Simulation summary

GaAg2SbS4 in Pmn2_1, orthorhombic, at 300 K by r²SCAN → κ_L 0.90 W/(m·K), lattice thermal conductivity κ_l in the absence of isotopic disorder 0.90 W/(m·K), lattice thermal conductivity κ_L for 100 nm grains 0.67 W/(m·K), phonon thermal diffusivity D_ph 0.54 mm²/s, volumetric heat capacity at constant volume 1.66 MJ/(m³ K), anharmonic phonon linewidth as a percentage of phonon frequency (weighted by heat capacity) 5.1
chalcopyrite SnMgAs2, at 600 K by r2SCAN+rVV10 → κ_L 5.8 W/(m·K), lattice thermal conductivity κ_l in the absence of isotopic disorder 5.8 W/(m·K), lattice thermal conductivity κ_L for 100 nm grains 2.9 W/(m·K), phonon thermal diffusivity D_ph 3.9 mm²/s, volumetric heat capacity at constant volume 1.49 MJ/(m³ K), anharmonic phonon linewidth as a percentage of phonon frequency (weighted by heat capacity) 2.0
sodium plumbite in Pbcn, orthorhombic, at 300 K by r²SCAN → κ_L 1.0 W/(m·K), lattice thermal conductivity κ_l in the absence of isotopic disorder 1.1 W/(m·K), lattice thermal conductivity κ_L for 100 nm grains 0.89 W/(m·K), phonon thermal diffusivity D_ph 0.50 mm²/s, volumetric heat capacity at constant volume 2.11 MJ/(m³ K), anharmonic phonon linewidth as a percentage of phonon frequency (weighted by heat capacity) 5.6
In2ZnTeS3 in P2/m, monoclinic, at 600 K by r2SCAN+rVV10 → κ_L 2.0 W/(m·K), lattice thermal conductivity κ_l in the absence of isotopic disorder 2.0 W/(m·K), lattice thermal conductivity κ_L for 100 nm grains 1.4 W/(m·K), phonon thermal diffusivity D_ph 1.2 mm²/s, volumetric heat capacity at constant volume 1.60 MJ/(m³ K), anharmonic phonon linewidth as a percentage of phonon frequency (weighted by heat capacity) 4.8
BiMnInO6 in P-31c, at 600 K by r2SCAN+U → κ_L 4.8 W/(m·K), lattice thermal conductivity κ_l in the absence of isotopic disorder 4.8 W/(m·K), lattice thermal conductivity κ_L for 100 nm grains 3.4 W/(m·K), phonon thermal diffusivity D_ph 1.5 mm²/s, volumetric heat capacity at constant volume 3.23 MJ/(m³ K), anharmonic phonon linewidth as a percentage of phonon frequency (weighted by heat capacity) 2.5
In2Zn3F8 in C2/m, monoclinic, at 300 K by r2SCAN+rVV10 → κ_L 1.6 W/(m·K), lattice thermal conductivity κ_l in the absence of isotopic disorder 1.6 W/(m·K), lattice thermal conductivity κ_L for 100 nm grains 1.3 W/(m·K), phonon thermal diffusivity D_ph 0.72 mm²/s, volumetric heat capacity at constant volume 2.25 MJ/(m³ K), anharmonic phonon linewidth as a percentage of phonon frequency (weighted by heat capacity) 5.7
CrGeTe3 in R-3, at 300 K by r2SCAN+rVV10 → a-axis phonon thermal conductivity κ_ph 12 W/(m·K), b-direction phonon thermal conductivity k_ph 12 W/(m·K), lattice thermal conductivity along the c axis 1.5 W/(m·K); vs experiment: thermal conductivity 5.34 W/(m K) (single crystal, in the basal plane, 300 K, in-plane total conductivity), thermal conductivity 1.4 W/(m K) (polycrystal, 95% dense, 295 K, laser flash)
lithium tellurite in C2/c, monoclinic, at 300 K by r2SCAN+rVV10 → a-axis phonon thermal conductivity κ_ph 7.8 W/(m·K), b-direction phonon thermal conductivity k_ph 7.9 W/(m·K), lattice thermal conductivity along the c axis 2.2 W/(m·K)